DFT results

Calculations on holes in Dy2O2S [P-3m1] with r2SCAN + SOC yield a highest power factor over relaxation time (with a coefficient of at least 100 microvolt per K, 300 K) of 11 ×10¹⁰ W/(m K² s).
Calculations on Cr2O5 [#59] (temperature: 300 K) with r2SCAN+U+rVV10 yield a frequency below which heat is carried (50%) of 78 cm-1 and a frequency below which heat is carried (90%) of 354 cm-1.
Calculations on V12Rh3Pt [#47] with r²SCAN yield a states at the Fermi level of 0.72 per eV per atom.
Calculations on Ca5Pd [#51] with r²SCAN yield a volume of 36 Å³ per atom.
With PBEsol, we obtain for ordered GeSe0.25Te0.75 [#13] a volume of 25 Å³ per atom.
Calculations on La2Pd3Au4 [#69] (under biaxial strain of -1% in the (100) plane) with PET-OMat-S (machine-learned potential) yield an energy relative to the unstrained cell of 2.694 meV/atom and a mean in-plane stress, positive in tension of -2.137 GPa.
With HSE06, we obtain for the (010) surface of NbMoO4 [Cmmm] (ending in O over NbMoO2, from the bulk band edges) a surface ionization energy of 5.2 eV.
Calculations on the BaZrO3 (001) surface [#140] (outermost layer ZrO2, subsurface BaO, from the bulk band edges) with HSE06 yield a surface ionization energy of 6.3 eV.
Calculations on Tl2Ag(CO3)2 [#12] with HSE06 yield a computed band gap of 1.7 eV.
Calculations on the MnB4 (101) surface [#58] (outermost layer B, subsurface B and Mn) with r²SCAN yield a tensile surface stress averaged over directions of 1.1 N/m.
With RPA@r2SCAN, we obtain for V2Os [#164] a formation energy of -0.4 eV per atom.
With r²SCAN, we obtain for Sr2CmSbO6 [#14] a sizes of spin moments (with spin-orbit coupling, Cm) of 6.15 μB.
With r2SCAN, against HSE06's band edges, we obtain for a N interstitial defect (N(i)) in ordered CdSe0.25S0.75 [#31] a defect's donor level, below the conduction-band bottom of 0.70 eV, a defect's acceptor level, above the valence-band top of 1.96 eV and a defect's deepest level, from the nearer band edge of 0.70 eV.
With r²SCAN, we obtain for AgBiS2 [#15] an electron effective mass of 0.52 electron masses.
Calculations on Ba6PdAg5 [#65] with r²SCAN yield a states at the Fermi level of 0.82 per eV per atom.
Calculations on CaCuIn5 [#123] with PET-OMat-S (machine-learned potential) yield a lowest optical phonon at the zone centre (negative if imaginary) of 48.38 cm⁻¹.
With r²SCAN, we obtain for β-FeB [#62] a volume of 8 Å³ per atom. When it is measured, the volume is 8.23 Å³/atom (300 K, diffraction).
Calculations on a Hf dopant on a Zr site (HfZr) in ZrGa2 [#65] (8.33% Hf-doped) with PBEsol (remark: doubtful: the k-mesh, or the interpolation on it, may be too coarse) yield a density of states within about 0.4 eV of the Fermi level of 0.358 states/eV per atom.
With HSE06, we obtain for In3GaAlSb5 [R3m] a computed band gap of 0.3 eV.
With r²SCAN, we obtain for SrCu(SO4)2 [#2] (temperature: 300 K) a lattice thermal conductivity within one 100 nm grain (a) of 2.3 W/(m K), a lattice thermal conductivity within one 100 nm grain (b) of 1.6 W/(m K) and a lattice thermal conductivity within one 100 nm grain (c) of 1.3 W/(m K).
With r2SCAN+rVV10, we obtain for (O2)BiF6 [#2] a nearest neighbours (O–O) of 1.14 Å and a nearest neighbours (Bi–F) of 1.98 Å.
With r2SCAN+rVV10, we obtain for Pb2HgO2I2 [#12] a mean phonon frequency (Pb) of 73 cm-1, a mean phonon frequency (Hg) of 85 cm-1, a mean phonon frequency (O) of 350 cm-1 and a mean phonon frequency (I) of 71 cm-1.
Calculations on Mg3Ir5Si2 [#127] with r²SCAN yield a states at the Fermi level per eV per atom of its element (Ir 5d) of 0.36 and a states at the Fermi level per eV per atom of its element (Si 3p) of 0.16.
With r²SCAN, we obtain for the beta-Ca2SiO4 (100) surface [#14] a surface energy of 0.9 J/m².